First-principles data

Crystal; Space group; System; measured; Theory; Remark; Computed band gap [eV]
InGa2AlP4; P3m1; on the lattice of InGa2AlAs4; -; HSEsol; -; 1.41
monoclinic InLiAs2O7; C2; -; -; G0W0 with spin-orbit coupling; -; 5.84
rhombohedral Al3Ga3InAs7; R3m; -; -; r2SCAN meta-GGA; -; 0.71
monoclinic NdRbP4O12; P2_1/c; -; -; HSE06 hybrid DFT; 4f levels left out; 7.47
monoclinic Nd2(HPO3)3·H2O; P2_1/c; -; -; r2SCAN meta-GGA; 4f levels left out; 6.29
tetragonal Rb2TeBr6; I4/m; -; Rb2TeBr6 (Fm-3m): optical gap 2.07 eV (powder, UV-visible absorption edge); B3PW91; -; 3.22
trigonal CdZnC2N4; P-3m1; 3 + 3 superlattice; -; BEEF-vdW; -; 2.24
tetragonal Ni2MoZrSi4; P4mm; -; -; revTPSS; -; 0.00
rhombohedral Mg2CdS2Se; R3m; -; -; HSE06 hybrid DFT; -; 2.56
CuSb3; R-3m; -; -; r2SCAN+rVV10; -; 0.00
hexagonal NiZr5As3; P6_3/mcm; -; -; r2SCAN meta-GGA; -; 0.00
hexagonal GaNiPtHf; P-6m2; -; -; HSE06 hybrid DFT; -; 0.00
monoclinic Fe6Ni5SiO16; P2/m; -; -; r2SCAN meta-GGA; -; 0.62
orthorhombic VAgRb2S4; Fddd; on the r2SCAN+rVV10 structure; -; G0W0 from HSE06; -; 2.93
hexagonal AlHf3B8; P6/mmm; -; -; r2SCAN meta-GGA; -; 0.00
tetragonal Ba2TlO3Br; P4/nmm; -; -; r2SCAN meta-GGA; -; 0.42
orthorhombic GaIn4P3Sb2; Imm2; -; -; r2SCAN meta-GGA; doubtful: the gap is so narrow that the bands may be crossed or inverted; 0.14
orthorhombic PdBi2O5; Pnma; -; -; HSE06 hybrid DFT; -; 1.00
triclinic Sn2VMnSe8; P-1; -; -; HSE06 hybrid DFT; not the ground state; 0.00
rhombohedral SmTlK2I6; R3; -; -; HSE06 hybrid DFT; 4f levels left out; 3.75
KAuO2; Pmmm; -; -; r2SCAN meta-GGA; -; 1.54
tetragonal VSiTe; P4/nmm; -; -; WC; -; 0.00
xenotime HoPO4; -; -; -; HSE06 hybrid DFT; 4f levels left out; 8.05
half-Heusler ZnLiAs; -; +2% uniaxial strain along [110], other dimensions held; unstrained ZnLiAs (F-43m): band gap 1.5 eV (direct); HSE06 hybrid DFT; -; 1.47
tetragonal SnCdNaKS4; I-4; +1.5% shear strain between [100] and [001]; -; DD-RSH-CAM; -; 3.79
monoclinic PmNdBr3; C2/m; -; -; HSE06 hybrid DFT; 4f levels left out; 0.95
orthorhombic C4H6MnO6; P2_12_12_1; -; -; HSE06 hybrid DFT; -; 5.34
trigonal AlIn2NSb2; P3m1; at 2 GPa; -; HSE12s; -; 0.00
orthorhombic PtRh6Ni5; Cmmm; -; -; r2SCAN meta-GGA; -; 0.00
rhombohedral Al3Ga3InP7; R3m; -; -; DFT-LDA; -; 1.05
triclinic AlGaHgS3Se; P1; -; -; HSE06 hybrid DFT; -; 2.58
tetragonal HfTe; P4/nmm; +1.2% biaxial strain in the (001) plane; -; HSE06+D3(BJ); doubtful: it relaxed to a cell whose proportions differ from the given one's by over 8%; 0.00